DFT results

Q: What does r²SCAN+rVV10 give for magnesium chlorite (P-1)?
A: The volume is 14.2 A^3/atom.

Q: What does r²SCAN+U give for Li2Mn3O2F4 (C2)?
A: The density ρ is 3.70 g cm⁻³ and the energy above the convex hull of competing phases is 83 meV/atom.

Task: estimate the r2SCAN result for Y5RhSi4 (P21/m).
Answer: density ρ 5.02 g cm⁻³, energy above the convex hull of competing phases 61 meV/atom, cohesive energy Ec 5.33 eV per atom and DOS at EF 0.43 per eV per atom

Q: What does PBE give for antifluorite sodium telluride (under 2 GPa pressure)?
A: The volume is 30.0 A^3/atom.
In experiments on Na2Te (Fm-3m) at ambient pressure, the volume is 32.42 Å³/atom (diffraction).

Task: estimate the PBE result for RbZn4P3 (P4/mmm).
Answer: formation enthalpy -0.32 eV per atom

Q: What does HSE06 give for Be2W2BN5 (R3m)?
A: The calculated band gap is 2.20 eV.

Task: estimate the r2SCAN result for tin (R-3).
Answer: density ρ 6.26 g cm⁻³, energy above the convex hull of competing phases 99 meV/atom, cohesive energy Ec 3.16 eV per atom and DOS at EF 0.15 per eV per atom
Experimentally, Sn (I41/amd) has a cohesive energy of 293 kJ/mol (sublimation enthalpy). Experimentally, Sn (white tin, I41/amd) has a density of 7.28 g/cm³ (293 K).

Q: What does r2SCAN give for Pd2ZrGa (Fm-3m)?
A: The density ρ is 9.42 g cm⁻³, the cohesive energy Ec is 4.93 eV per atom and the DOS at EF is 0.65 per eV per atom.

Task: estimate the r²SCAN+D3 result for KAgBi2S4 (Cmc21).
Answer: magnetization M 0.00 μB/atom

Q: What does r2SCAN give for cubic titanium monocarbide (biaxial ε∥ = +1.6%, (001) plane)?
A: The room-temperature resistivity is 13.4 uOhm cm.
When unstrained TiC (Fm-3m) is measured, the resistivity is 58.8 μΩ cm (298 K).

Task: estimate the PBEsol+SOC result for YAlN2 (P3m1) (biaxial ε∥ = -3%, (0001) plane).
Answer: me* 0.27 m_e

Task: estimate the r2SCAN result for rocksalt sodium bromide (biaxial ε∥ = +2%, (111) plane).
Answer: strain energy 2.520 meV/atom and mean in-plane stress σ∥ (positive = tensile) 0.769 GPa

Q: What does LDA (VWN) give for RuRhAl2 (P4/mmm) (2/2 SL)?
A: The D(E) averaged from about 0.4 eV below to about 0.4 eV above EF is 0.415 states/eV per atom.

Task: estimate the HSE06 result for potassium lutetium sulfide (R-3m).
Answer: calculated min. direct gap 4.21 eV

Q: What does PBEsol give for baddeleyite-type TiO2 (P21/c)?
A: The calculated minimum direct band gap is 2.264 eV.
Experiment gives TiO2 (anatase, I41/amd) a smallest direct gap of 3.5 eV.

Task: estimate the PBEsol result for ScInN2 (R3m) (-1.6% biaxial strain in the (0001) plane).
Answer: bulk modulus K 154 GPa

Q: What does PBEsol give for AuIn2 (Fm-3m) (at 1 GPa)?
A: The volume is 22.8 A^3/atom.
In the lab, AuIn2 (Fm-3m) at ambient pressure shows a volume of 22.91 Å³/atom (diffraction).

Task: estimate the PBEsol result for beryllium telluride (F-43m) (biaxial ε∥ = +1.6%, (001) plane).
Answer: volume 22.5 A^3/atom

Q: What does r²SCAN+rVV10 give for CuW3Te2I3 (P-1)?
A: The formation enthalpy is -0.03 eV per atom.

Q: What does PBE give for NaLa2SbO6 (P21/c)?
A: The density ρ is 6.01 g cm⁻³, the energy above the convex hull of competing phases is -4 meV/atom and the cohesive energy Ec is 5.65 eV per atom.

Task: estimate the optB88-vdW result for the (100) surface of SnGeO4 (P-421m) (9.2 Å film).
Answer: conduction band minimum below the vacuum level 6.60 eV

Q: What does PBEsol give for Sr2AsBr (R-3m)?
A: The lowest optical phonon frequency at Γ (imaginary shown as negative) is 66.94 cm^-1, the average ε∞ is 6.097, the direction-averaged lattice contribution to the thermal conductivity at room temperature is 1.607 W m⁻¹ K⁻¹, the in-plane (⊥ c) lattice thermal conductivity at room temperature is 1.879 W m⁻¹ K⁻¹, the lattice contribution to the c-axis thermal conductivity at room temperature is 1.064 W m⁻¹ K⁻¹ and the direction-averaged lattice contribution to the thermal conductivity at room temperature with every element isotopically pure is 1.614 W m⁻¹ K⁻¹.

Task: estimate the r²SCAN result for Si, doped with 10^19.15 cm⁻³ Ga, grown at 700 °C with 10^−3.5 bar of hydrogen, annealed at 400 °C (remark: in holes, at the solubility limit).
Answer: base-10 logarithm of the doping limit per cm³ 19.67

Task: estimate the rev-vdW-DF2 result for Ti3CN2 (I4/mmm).
Answer: volume 9.7 A^3/atom

Task: estimate the PET-MAD-S 1.6 (machine-learned potential) result for yttrium orthoaluminate (R-3c) (biaxial ε∥ = -2%, (0001) plane).
Answer: strain energy 13.08 meV/atom and mean in-plane stress σ∥ (positive = tensile) -10.58 GPa

Q: What does r2SCAN give for zinc-blende BP (F-43m)?
A: The me* is 0.31 m_e.
Experiment gives it an electron mass of 0.67 m_e (zincblende, 300 K).

Q: What does r2SCAN give for ZrWAlC (P-6m2) (remark: doubtful: the k-mesh, or the interpolation on it, may be too coarse)?
A: The dimensionless electron–phonon coupling λel-ph is 1.003.

Task: estimate the HSE06 result for Li2CuCl4 (C2/m).
Answer: calculated band gap 2.98 eV

Q: What does PBE give for LiO3Br (R3m)?
A: The volume is 17.3 A^3/atom.

Task: estimate the r2SCAN result for Ce2N2S (P-3m1).
Answer: modulus of elasticity in shear 62.4 GPa and Young's modulus 160 GPa

Q: What does PET-OMAD, quasi-harmonic to first order (on a structure that the potential relaxed and DFT didn't) give for ZrAuGa (F-43m)?
A: The direction-averaged linear CTE at room temperature (MLIP) is 8.2 ppm/°C, the average coefficient of linear thermal expansion between 300 and 1000 K from a machine-learned interatomic potential is 8.5 ppm/°C, the thermodynamic Grüneisen parameter at room temperature computed with a machine-learned interatomic potential is 1.59, the linear thermal expansion coefficient along the a axis at room temperature from a machine-learning potential is 8.2 ppm/°C, the b-axis CTE at room temperature (ML potential) is 8.2 ppm/°C and the thermal expansion coefficient along the c axis at room temperature from a machine-learned potential is 8.2 ppm/°C.

Task: estimate the PBEsol result for a film, in (11-20) orientation, of ThCd2 (≈8-Å-thick layer).
Answer: D(E) averaged from about 0.2 eV below to about 0.2 eV above EF 1.095 states/eV per atom